DFT results

At the MACE-MPA-0+D3(BJ) (machine-learned potential) level, a sheet of orthorhombic Sb2Se3 in Pnma (2 layers) shows a cleavage energy of 0.5 J/m2.
At the HSE06 level, Hg1 I4 K2 in P4̄m2 shows a net moment of 0.0 μB/atom.
At the PBEsol level, Au2 Ca3 Hg1 Sr3 Zn1 in Amm2 ((001) in-plane biaxial strain of -1.2%) (remark: doubtful) shows a density of states within about 0.2 eV of the Fermi level of 0.575 states/eV per atom.
At the PET-OMat-S (machine-learned potential) level, Ag2 Au1 Ga1 in P6̄m2 shows a shear modulus (Hill average) of 21.68 GPa, a Young's modulus (Hill average) of 60.06 GPa, an elastic constant C11 of 109.5 GPa, an elastic constant C12 of 74.18 GPa, an elastic constant C13 of 72.78 GPa and an elastic constant C33 of 128.5 GPa.
According to r2SCAN, LiRh in Pm-3m has a density of 7.58 g/cm³, a cohesive energy of 3.44 eV/atom and a states at Fermi level of 0.89 per eV per atom.
At the PBE level, Ga1 In1 P2 in Pmn2₁ ((001) in-plane biaxial strain of -2.25%) shows a lowest optical phonon at the zone centre (negative if imaginary) of 59.35 cm⁻¹.
According to r²SCAN+rVV10, I6 La1 Li3 in C2/m has a volume of 35 Å³/atom.
According to PBEsol, Cd1 S2 Zn1 in P4̄m2 ((001) in-plane biaxial strain of -2.4%) has a lowest optical phonon at the zone centre (negative if imaginary) of 63.81 cm⁻¹.
At the r²SCAN+U level, Bi1 Co3 Li2 O8 in R3̄m shows a density of 6.18 g/cm³ and an energy above competing phases of 22 meV/atom.
According to r²SCAN+rVV10, C1 Cl2 Hf2 In3 in P3̄m1 has a volume of 21 Å³/atom.
According to LDA, Ca3 Cd1 Tl2 in P3̄m1 has a longitudinal speed of sound in a polycrystal of 3.329 km/s, a transverse speed of sound in a polycrystal of 1.883 km/s and an elastic Debye temperature of 210.3 K.
According to HSE06, Br3 Cl6 Ga1 in R3̄ has a computed band gap of 2.9 eV.
According to r2SCAN, I1 O3 Tl1 in R3m has a net moment of 0.0 μB/atom.
When Ge1 Li2 O3 (Cmc21) is measured, the optical gap is 6.0 eV. According to HSE06@PBE, Ge1 Li2 O3 in Cmc2₁ has a computed band gap of 5.6 eV.
At the VASP (PBEsol) level, TiN (B1) at N richness 0.7 shows a share of {100} facets of 100 %, a mean work function of 3.11 eV and a mean surface stress of 4.50 N/m.
At the r²SCAN+U level, Cl2 K1 Mn1 O1 in I4/mcm shows a net moment of 0.0 μB/atom.
In experiments on CuSO4·H2O (P-1), the formation enthalpy is -1085.8 kJ/mol for CuSO4(H2O). At the r²SCAN+rVV10 level, CuSO₄·H₂O in P1̄ shows an energy of formation of -1.2 eV/atom.
At the r²SCAN+rVV10 level, Al1 Be2 Li1 Te4 in I4̄2m shows a density of 4.57 g/cm³, an energy above competing phases of 41 meV/atom and a cohesive energy of 3.50 eV/atom.
According to Boltzmann equation in PET-MAD, on a structure that the potential relaxed and DFT didn't, Cs2 O2 Si1 Te1 in Cmc2₁ (temperature: 300) has a mean lattice thermal conductivity at 300 K by the Boltzmann equation in a learned potential of 0.58 W/(m K), a lattice thermal conductivity in its best direction at 300 K by the Boltzmann equation in a learned potential of 0.87 W/(m K), a lattice thermal conductivity in its worst direction at 300 K by the Boltzmann equation in a learned potential of 0.39 W/(m K), a ratio of the best direction's lattice thermal conductivity to the worst's at 300 K by the Boltzmann equation in a learned potential of 2.23, a mean lattice thermal conductivity with one isotope of each element at 300 K by the Boltzmann equation in a learned potential of 0.58 W/(m K) and a mean width of the phonons, as a share of their frequency, at 300 K by the Boltzmann equation in a learned potential of 6.2 %.
At the PBE level, B4 Hf1 Ta2 in Immm shows a net moment of 0.0 μB/atom.
According to PBE0, TaTi2VO8 in Cm has a largest spin moment on one atom of 1.817 μB.
At the HSE06 level, trigonal Y₂O₂S shows a computed least direct gap of 4.45 eV.
According to r2SCAN, Be3 Eu2 F12 Li2 in P2₁3 (remark: the magnetic order is undecided) has a net moment of 0.7 μB/atom.
When Ca1 Fe1 O2 (P4/mmm) is measured, the volume is 12.69 Å³/atom (diffraction). At the HSE06 level, Ca1 Fe1 O2 in P4̄2₁m shows a volume of 13 Å³/atom.